Simulation summary

filled beta-cristobalite-type CsTaN2 (Fd-3m); N12-SX; calculated smallest direct gap 3.278 eV; vs measured: band gap = 2.2 eV (powder, diffuse reflectance)
Y4V2Zn3C3 (C2/c); DFT-r2SCAN; band centre from the Fermi level (filled shells, C 2p) -2.86 eV
Co4AgFe (Pmm2); MACE-MPA-0 (machine-learned potential); lowest optical phonon at the zone centre (negative if imaginary) 80.06 cm⁻¹
Ti2Zn (Cmcm); DFT-r2SCAN; states at the Fermi level 0.65 per eV per atom